crystal, symmetry, system, theory, remark, calculated optical bandgap [eV], experimental value
chalcopyrite CdGeAs2, I-42d, on the r2SCAN+rVV10 structure, "G0W0 and the Wannier-Mott model, for the lowest exciton, which may be dark or indirect", with the binding by the Wannier–Mott model, 0.42, "band gap 0.53 eV (chalcopyrite, 298 K)"
Rb3Ta2AsS11, Cc, using the r2SCAN-rVV10 relaxed structure, "G0W0 and the Bethe-Salpeter equation, for the lowest exciton, which may be dark or indirect", "estimated for the indirect exciton, with the direct one at 2.57 eV", 2.50, "optical gap 2.21 eV (powder, electronic absorption spectroscopy)"
CsCl-type CsAu, Pm-3m, on the r2SCAN structure, "G0W0 and the Wannier-Mott model, for the lowest exciton, which may be dark or indirect", "estimated for the indirect exciton, with the direct one at 3.03 eV, and with the binding by the Wannier–Mott model", 2.37, optical gap 2.6 eV (optical absorption)